Simulation summary

## Br5 In3 Tl2 [No. 12]
r²SCAN+rVV10 results
mean electron effective mass: 0.30 m_e

## Ga2 O5 Ti1 [No. 15]
r²SCAN results
isochoric specific heat at 298 K: 0.556 J/(g K)

## Bi1 In1 Te1 [No. 62], electrons in the conduction band
HSE06 + spin-orbit coupling results
Seebeck coefficient at 600 K (doping 1e+18 per cm³): -299 μV/K
Seebeck coefficient at 600 K (doping 1e+19 per cm³): -294 μV/K
Seebeck coefficient at 600 K (doping 1e+20 per cm³): -147 μV/K
Seebeck coefficient at 600 K (doping 1e+21 per cm³): -55 μV/K

## In1 Mo1 O3 [No. 161], temperature: 300
Boltzmann equation in r²SCAN+U results
mean width of the phonons, as a share of their frequency, at 300 K by the Boltzmann equation in r2SCAN+U: 1.23 %
share of the lattice thermal conductivity that is tunnelling between modes at 300 K by the Boltzmann equation in r2SCAN+U: 1.33 %

## Au1 La1 Pt4 [No. 216]
r²SCAN results
bulk modulus: 176 GPa

## MgS(100) [Fm-3m] with a La2SiO5(100) [P21/c] overlayer
r²SCAN+rVV10 with HSE06 band edges results
valence offset (film less substrate): -1.73 eV
conduction offset (film less substrate): 0.682 eV

## Cu1 Mn1 Se4 Zn2 [No. 121]
r²SCAN results
shear modulus: 18.9 GPa
Young's modulus: 51.4 GPa
Poisson ratio: 0.36
density: 5.21 g/cm³
hydrostatic bulk modulus: 62.7 GPa
universal anisotropy index: 1.1

## La1 Mg5 Rh2 [No. 71]
r²SCAN results
unscreened plasma energy of free electrons: 4.48 eV
least unscreened plasma energy over polarisations: 4.28 eV
lowest plasmon: 12.32 eV
plasmonic quality −ε1/ε2 at 633 nm: 0.84
sunlight absorbed by an opaque piece: 31 %
daylight through a 10 nm film: 34 %

## Ag3 F7 Te1 [No. 36]
r²SCAN results
energy above hull: 61 meV/atom
cohesive energy: 3.16 eV/atom
density: 5.39 g/cm³
formation energy with spin-orbit coupling: -1.599 eV/atom

## Ag4Zn3 [P6/mmm]
r²SCAN results
states at the Fermi level: 0.36 per eV per atom

## Ge1 Li1 Mn2 O6 [No. 1]
r²SCAN+U results
formation energy: -1.99 eV/atom

## Cd1 Ga3 [No. 65], uniaxially strained by -1% along [010]
GGA-PBEsol results
remark: doubtful
mean Fermi velocity: 12.06 10⁵ m/s
energy relative to the unstrained cell: 0.131 meV/atom

## C7H7N3O2S [No. 2]
r²SCAN+rVV10 results
formation energy: -0.11 eV/atom

## Li3Mn3RhS8 [R-3m]
r²SCAN results
plasma frequency: 2.00 eV
rms Fermi velocity: 2.91 ×10⁵ m/s
resistivity times mean free path: 38.1 ×10⁻¹⁶ Ω m²
lowest plasma frequency: 1.40 eV
highest plasma frequency: 2.24 eV
resistivity times mean free path along best axis: 31.3 ×10⁻¹⁶ Ω m²

## CaMg2N2(0001) [P-3m1] with a HfO2(101) [P42/nmc] overlayer
r²SCAN+rVV10 with HSE06 band edges results
valence offset (film less substrate): -1.76 eV
conduction offset (film less substrate): 1.24 eV

## Be2 F6 Mg1 [No. 15]
HSEsol results
volume: 12.9 Å³/atom

## C6H13N3O2S [No. 2]
r²SCAN+rVV10 results
energy above hull: 168 meV/atom
cohesive energy: 4.28 eV/atom
density: 1.45 g/cm³

## ScOsO4 [P-421m]
r²SCAN results
largest atomic moment: 1.16 μB
magnetisation: 0.00 T
lead of parallel spins over the best other order: -260 meV per magnetic atom

## interface between RuAl(110) and TeO2(100)
r²SCAN+rVV10 results
remark: this method failed its lab check
work of separation: 1.43 J/m²
work of adhesion (at most twice the metal's surface energy): 1.43 J/m²
contact angle: 118 degrees

## Ba1 Ga2 O8 Si2 [No. 15], (11-1) facet, outermost layer GaSi, subsurface 2 O
r²SCAN results
outer atoms move out from slab middle (Ga): -0.86 Å
outer atoms move out from slab middle (Si): -0.56 Å

## Se2 Te1 [No. 166], (10-110) facet, outermost layer Se, subsurface Te, from the bulk band edges
HSE results
surface electron affinity: 5.05 eV

## Cl6 Sr1 Zn2 [No. 15]
r²SCAN+rVV10 results
computed band gap: 4.69 eV

## Ge3SiTe4 [Pmn21]
r²SCAN+rVV10 results
energy above hull: 110 meV/atom
cohesive energy: 3.34 eV/atom
density: 5.99 g/cm³
formation energy with spin-orbit coupling: 0.044 eV/atom

## Cr1 O32 W7 Zn16 [No. 5]
r²SCAN+U results
remark: the magnetic order is undecided
net magnetic moment: 0.01 μB/atom

## Si(110)–RhSi interface, with segregated Cl
r²SCAN results
interface energy: 0.98 J/m²

## ordered W0.75Mo0.25Ge0.5Si1.5 [No. 6], uniaxial [010] strain of +3%, laterally clamped
MACE-MPA-0 (machine-learned potential) results
energy relative to the unstrained cell: 19.87 meV/atom
uniaxial stress, positive in tension: 14.66 GPa

## Mg1 O2 Rb2 [No. 72]
r²SCAN+rVV10 results
density: 4.06 g/cm³
energy above competing phases: 10 meV/atom
cohesive energy: 3.71 eV/atom

## Al1 Co2 Ta2 [No. 127], biaxially strained by -1.5% in the (001) plane
r²SCAN results
strain normal to the (001) plane: 1.716 %

## ordered In0.5Al0.5P [No. 115], bands: hse06, direction: fastest, kelvin: 300, field: 100, length: 50
ensemble Monte Carlo (on r²SCAN's valleys corrected by HSE06) results
electron mobility along the field by Monte Carlo: 640 cm²/(V s)

## Pt1 Ta1 [No. 123]
r²SCAN results
electrons per atom (filled shells, Ta 5d): 4.0
band centre from the Fermi level (filled shells, Ta 5d): -2.80 eV
electrons per atom (filled shells, Pt 5d): 8.8
band centre from the Fermi level (filled shells, Pt 5d): -4.46 eV

## Al1 Bi1 Se5 Sr2 [No. 36]
r²SCAN+rVV10 results
elastic constant (C44): 18.4 GPa
elastic constant (C55): 37.9 GPa
elastic constant (C66): 25.8 GPa

## alpha-MnMoO4
GGA-PBEsol results
lattice constant a: 10.370 Å
lattice constant b: 9.362 Å
lattice constant c: 7.088 Å
cell angle β: 107.21 degrees
expt.: a = 10.469, b = 9.516, c = 7.143 Å (single crystal, single-crystal X-ray diffraction, on the paper's own axes)